| Formula | Space group | Case | Functional | Remark | Result | expt. |
|---|---|---|---|---|---|---|
| Zn<sub>3</sub>Cd<sub>2</sub>S<sub>3</sub>Se<sub>2</sub> | Imm2 | - | PET-OMAD-S+D3(BJ) (machine-learned potential) | without LO-TO splitting | highest-frequency Γ mode without LO–TO splitting 316 cm^-1 | - |
| SnLa<sub>4</sub>SbS<sub>2</sub> | P2/m | - | r2SCAN+rVV10 | - | real part of the dielectric constant at a wavelength of 633 nm 5.4; ε″(633 nm) 8.3 | - |
| HfCu | P4/nmm | - | r2SCAN | - | real part of the dielectric constant at a wavelength of 633 nm 8.2; ε″(633 nm) 24 | - |
| hafnium titanium vanadium oxide HfTi<sub>2</sub>VO<sub>8</sub> | C222 | - | LDA | doubtful: it includes the strain energy of another functional's geometry | formation energy -3.46 eV atom⁻¹ | - |
| strontium tin sulfide SrSnS<sub>2</sub> | Pm | - | PBEsol | doubtful: the gap is so narrow that the bands may be inverted | effective mass of electrons 0.10 m_e | - |
| AlSiTe | R-3m | temperature: 300 | Boltzmann equation in PET-OMAD, on a structure that the potential relaxed and DFT didn't | - | κ<sub>C</sub>/(κ<sub>P</sub> + κ<sub>C</sub>) at room temperature (phonon BTE, ML potential) 0.26 %; τ<sub>4ph</sub>⁻¹/τ<sub>tot</sub>⁻¹ for heat-carrying phonons at room temperature (machine-learned potential, Boltzmann equation) 11.4 %; MLIP-BTE mean free path Λ<sub>50</sub> at 50% thermal conductivity accumulation at room temperature 105.7 nm; MLIP lattice thermal conductivity in the a direction at room temperature from the phonon BTE 27.94 W m⁻¹ K⁻¹; κ<sub>lat</sub> along the b axis at room temperature from the phonon Boltzmann equation with a machine-learned potential 27.94 W m⁻¹ K⁻¹; lattice thermal conductivity along [001] at room temperature obtained by solving the BTE with MLIP force constants 2.01 W m⁻¹ K⁻¹ | - |
| hafnium titanium sulfide HfTi<sub>2</sub>S<sub>6</sub> | P-31m | - | rVV10 | without LO-TO splitting | highest-frequency Γ mode without LO–TO splitting 332 cm^-1 | - |
| Ir<sub>8</sub>Sr<sub>3</sub>NaRbSi<sub>8</sub> | I4mm | - | r2SCAN+rVV10 | - | computed VBM–CBM gap 0.00 eV | - |
| Mg-Hf-Zr-Cu compound MgHfZrCu | P4mm | - | r2SCAN | - | V<sub>zz</sub> at the Mg nucleus -0.82 ×10²¹ V/m²; EFG asymmetry parameter η at the Mg site 0.00; magnitude of the Mg quadrupole coupling constant 3.94 MHz; max. NQR freq. (Mg) 1.18 MHz; V<sub>zz</sub> at the Hf nucleus -1.35 ×10²¹ V/m²; EFG asymmetry parameter η at the Hf site 0.00 | - |
| Zr-Pd-Sn compound ZrPd<sub>14</sub>Sn | P4/mmm | neutral point defect v<sub>Pd</sub> (site 4 of 5), 32 atoms per supercell | r2SCAN | - | mean radial displacement of the defect's first coordination shell (positive outward) -0.049 Å; max. displacement of host atoms 0.066 Å | - |
| PtHg | P4/mmm | - | HSE06+D3 | - | average volume per atom 16.7 Å³ per atom | volume = 16.88 Å³/atom (diffraction) |
| Ca11Si4O18S | I4/mmm | electrons | HSE06+SOC | - | highest power factor normalised by the relaxation time at room temperature 2.8 ×10¹⁰ W/(m K² s); highest power factor normalised by the relaxation time at 600 K 7.6 ×10¹⁰ W/(m K² s); highest power factor normalised by the relaxation time at 900 K 14 ×10¹⁰ W/(m K² s) | - |
| AlCu<sub>2</sub>PdPt<sub>2</sub>Ti<sub>3</sub> | Amm2 | - | SevenNet-l3i5 (machine-learned potential) | - | lowest zone-centre optic mode frequency (negative when imaginary) 45.36 cm^-1 | - |
| rubidium dysprosium erbium selenide Rb<sub>2</sub>DyErSe<sub>4</sub> | P2/m | - | r2SCAN+rVV10 | - | hole effective mass along the a axis 0.50 m_e; hole effective mass along the b axis 0.50 m_e; hole effective mass m<sub>h</sub>* normal to the (001) plane 3.5 m_e | - |
| MnPS3 | P-31m | - | HSE06 | - | computed E<sub>g</sub> (monolayer) 3.12 eV | - |
| AlGa<sub>2</sub>BAs<sub>4</sub> | P3m1 | - | OFR2 | - | formation energy -0.20 eV atom⁻¹ | - |
| Cu-Au-Ga compound CuAu<sub>6</sub>Ga<sub>2</sub> | P-62m | - | r2SCAN | - | K<sub>0</sub> 131 GPa | - |
| Zr<sub>2</sub>ScSiP<sub>2</sub>S<sub>12</sub>Cl | P-1 | - | HSE06 | - | computed smallest valence-to-conduction band separation at the same k-point 2.74 eV | - |
| LiMnSb | P4/nmm | - | r2SCAN | - | Bader partial charge averaged over Li sites 0.87 e; Bader partial charge averaged over Mn sites 0.74 e; Bader partial charge averaged over Sb sites -1.61 e | - |
| lithium erbium sulfide LiErS<sub>2</sub> | R-3m | - | r2SCAN | - | conduction-band Fröhlich electron–phonon coupling constant 1.68; electron polaron binding energy 74 meV; electron polaron effective mass 0.65 m_e; hole Fröhlich parameter α<sub>h</sub> 2.79; hole-polaron binding energy E<sub>b</sub> 124 meV; average ħω_LO 43 meV | - |
| Ni-Ag-Sn compound NiAgSn<sub>6</sub> | R-3 | - | r2SCAN | - | formation energy 0.10 eV atom⁻¹ | - |
| barium calcium technetium nitride Ba<sub>2</sub>CaTc<sub>2</sub>N<sub>6</sub> | C2/m | - | r2SCAN shifted to the HSE06 gap | - | static refractive index n(0) 2.40; high-frequency relative permittivity 5.78; refractive index n (λ = 589 nm) 2.56; Δn(λ → ∞) 0.373; Δn(589 nm) 0.430; constringence 11 | - |
| amorphous Al<sub>25</sub>Hf<sub>12.5</sub>O<sub>62.5</sub> | - | point defect Zn<sub>Al</sub> | HSE06 | this method missed its lab check; a learned potential made the glass; only 2 of 6 sites gave a value | standard deviation over sites of the vertical charge transition level above the VBM, charge -1 to 0 0.06 eV | - |
| Mg2InIrO6 | R3 | - | r2SCAN | - | pressure coefficient of the band gap dE_g/dP -5.3 meV/GPa; computed derivative of the band gap with respect to ln V 0.90 eV; computed hydrostatic deformation potential of the lowest direct gap (dE/d ln V) 0.53 eV; normalized volume derivative of the magnetic moment, (V/M)(dM/dV) 0.19; modulus of hydrostatic compression 170 GPa | - |
| indium gallium antimonide InGa<sub>7</sub>Sb<sub>8</sub> | F-43m | point defect O<sub>i</sub> | r2SCAN+rVV10 | with the framework broken | binding energy of an extra oxygen atom to the host lattice 1.42 eV | - |
| Y3Mg3PdPtCu | P-6 | - | r2SCAN | - | nearest-neighbour Mg–Cu distance 2.68 Å; nearest-neighbour Mg–Pt distance 2.89 Å; nearest-neighbour Mg–Pd distance 2.90 Å; nearest-neighbour Y–Pt distance 2.97 Å | - |
| Fm-3m Au(111) on R-3m B(10-11) | - | - | r2SCAN+rVV10 | - | shortest film–substrate distance 2.12 Å; interface dipole 0.36 eV | - |
| C6H6BrCdNO3 | P-1 | - | r2SCAN+rVV10 | - | average volume per atom 11.8 Å³ per atom | volume = 12.29 Å³/atom (296 K, diffraction) |
| SnK<sub>4</sub>GeSe<sub>2</sub>Te<sub>2</sub> | Pm | - | LDA | - | average volume per atom 34.8 Å³ per atom | - |
| In<sub>2</sub>BaAs<sub>2</sub>O<sub>7</sub> | R32 | - | r2SCAN shifted to the HSE06 gap | - | static refractive index n(0) 1.75; high-frequency relative permittivity 3.06; refractive index n (λ = 589 nm) 1.79; Δn(λ → ∞) 0.052; Δn(589 nm) 0.060; constringence 27 | - |
| TaSn<sub>2</sub>Sc<sub>3</sub>Ca<sub>3</sub>O<sub>14</sub> | P321 | - | HSE06 | - | computed VBM–CBM gap 4.70 eV | - |
| calcium tin oxide Ca<sub>6</sub>SnO<sub>8</sub> | Fm-3m | point defect Bi<sub>Sn</sub>, site fraction 1/4 | r2SCAN | - | substitution energy E<sub>sub</sub> 3.01 eV | - |